- Mg3P2 in Ia-3, P vacancy, site 8a at 0 0 0: r2SCAN with HSE06 band edges 300 K emission peak width (FWHM) for capture of a CBM electron by the +2 charge state 0.40 eV
- NbCr2C2 in R-3m, rhombohedral: MACE-MPA-0 (machine-learned potential) ΔE_f -0.20 eV per atom
- ZnMnTiS4 in Imma, orthorhombic: r2SCAN G 32.1 GPa, modulus of elasticity 84.9 GPa, Poisson ratio 0.32, crystallographic density D_x 3.72 g/cm^3, bulk modulus of elasticity 79.6 GPa, A_U 0.72
- Ag5Cu3 in Amm2, orthorhombic, uniaxial strain ∥ [010]: -0.8%: r2SCAN d_max from Ag to its first coordination shell 3.200 Å, mean transverse normal strain 0.306 %
- a-O-W (25 at.% W, balance O), Re_W center, averaged over sites: HSE06 (remark: this method missed its lab check; a learned potential made the glass; only 3 of 6 sites gave a value) vertical level position in the gap measured from E_V, charge change +1 to 0 3.38 eV, vertical CTL (+1 → 0) depth from the CBM 0.33 eV
- Co2NiPd6 in C2/m, monoclinic: r2SCAN+SOC orbital moment μ_L of Co for b-axis magnetisation 0.085 Bohr magnetons, orbital moment μ_L of Ni for b-axis magnetisation 0.069 Bohr magnetons
- C15H18BrNO4S in P21, monoclinic: r2SCAN+SOC spin-splitting energy ΔE (VB) 0.00 meV, conduction-band spin splitting Δ_c 1 meV
- TmS in Fm-3m, cubic: SOGGA mean Fermi speed 0.442 10⁵ m/s, spin polarisation near the Fermi level -96.21 %, largest local spin magnetic moment μ_spin 1.224 Bohr magnetons; vs observed: ordered moment 4 μB (powder, for Tm, 1.7 K, neutron diffraction)
- Sc2Pd4GaAl in P-3m1, trigonal: r2SCAN V/N 17.0 Å^3/atom
- La8BiSb5 in I-4, tetragonal: r2SCAN+rVV10 net magnetic moment μ 0.12 μB per atom
- Bi2MgZrO6 in R3, rhombohedral: r2SCAN first moment of the normalized bismuth partial phonon density of states 98 1/cm, first moment of the normalized magnesium partial phonon density of states 307 1/cm, first moment of the normalized zirconium partial phonon density of states 226 1/cm, first moment of the normalized oxygen partial phonon density of states 379 1/cm
- Y6IrS5 in C2/m, monoclinic: r2SCAN ρλ along the worst axis 33.4 ×10⁻¹⁶ Ω m²
- Sr2Zn3 in Cmcm, orthorhombic: r2SCAN abs. cross section per particle volume (small sphere in water, 400–700 nm) 43 μm²/μm³, abs. cross section per particle volume (small sphere in water, 700–1350 nm) 5.8 μm²/μm³
- CuAu-ordered CuInS2 in P-4m2, tetragonal: r2SCAN shifted to the HSE06 gap theoretical absorption onset energy minus bandgap 0.01 eV, photon energy at which the direct absorption coefficient reaches 10 μm⁻¹ 2.46 eV, α at 589 nm (direct transitions only) 7.4 per μm, ideal solar conversion efficiency of a 0.5 micron thick PV cell without phonon-assisted absorption 32.6 %
- Ca2Pt4Sn3 in Cmce: r2SCAN reflectivity at 450 nm 42 %, reflectivity at 550 nm 52 %, reflectivity at 633 nm 61 %, reflectivity at 650 nm 62 %
- HfZrAg in Immm, orthorhombic: SG4 average DOS within approximately ±0.4 eV of the Fermi level 0.644 states/eV per atom